compound	symmetry	theory	remark	result	lab value
GeLaPdSn	#63	r2SCAN	-	N(E$_F$) 0.38 per eV per atom	-
IrPt$_3$Rh$_{12}$	#123	r2SCAN	-	DOS at E$_F$ with SOC 1.34 per eV per atom; binding energy per atom relative to free atoms (SOC included) 5.34 eV/atom	-
In$_2$SSc$_2$	#166	r2SCAN	-	B$_0$ 68 GPa	-
Ga$_2$MgSe$_3$Te	#1	r2SCAN+rVV10 and r2SCAN	signs depend on the cell's orientation	piezoelectric constant d21 -0.1 pC/N; piezoelectric constant d22 -0.1 pC/N; piezoelectric constant d23 0.2 pC/N; piezoelectric constant d24 0.2 pC/N; piezoelectric constant d25 3.4 pC/N; piezoelectric constant d26 -0.9 pC/N	-
Pb$_2$S$_3$Zn	#71	r2SCAN	doubtful	hole conductivity effective mass (directional harmonic mean) 0.296 m0	-
RbAg5Se3	P4/nbm	r2SCAN	-	solar absorptance of an opaque sample 72 %; visible light transmission (VLT) through a 10 nm film 57 %; width of the hyperbolic frequency range 0.00 eV; ⟨ε$_2$^inter⟩ (800–2500 nm) 2.6	-
Cs2NaYSb2	Ibam	r2SCAN+rVV10	-	m$_h$* (∥ c) 0.65 m0; hole mass along the a-axis 0.91 m0; b-axis hole mass m$_h$,b 23 m0	-
chalcopyrite silver indium selenide	#122	PET-MAD-S 1.6 (machine-learned potential)	without LO-TO splitting	highest Γ-point phonon frequency 203 cm⁻¹	highest zone-centre phonon 219 cm⁻¹ (single crystal, polarised far-infrared reflectivity at room temperature)
K2TiCl5	P4/mmm	r2SCAN	-	ρ 2.159 g/cm³; mean NN distance 2.657 angstrom; unit cell dimension a 7.016 angstrom; c 4.741 angstrom; mean separation ⟨d⟩ between potassium and its 10 closest neighbors 3.447 angstrom	-
InNi$_2$O$_6$Sb	#146	r2SCAN+U	-	u$_{rms}$,∥c(O, 298 K) 0.074 angstrom; 298 K rms displacement ⟨u_⊥c²⟩^(1/2) of oxygen atoms 0.069 angstrom	-
Ta4CuGe	I422	PBEsol + spin-orbit coupling	-	superconducting energy gap 0.037 meV; London penetration depth λ$_L$ 68 nm; superconducting coherence length 1500 nm; Sommerfeld constant γ including the electron-phonon factor (1 + λ) 11 mJ/(K² mol of formula units); density of states at the Fermi level for both spins 0.56 per eV per atom; ω$_p$ 3.4 eV	-
C$_2$MoTi	#160	r2SCAN	-	real permittivity ε′ at 633 nm 20; dielectric loss factor ε″ at 633 nm wavelength 42	-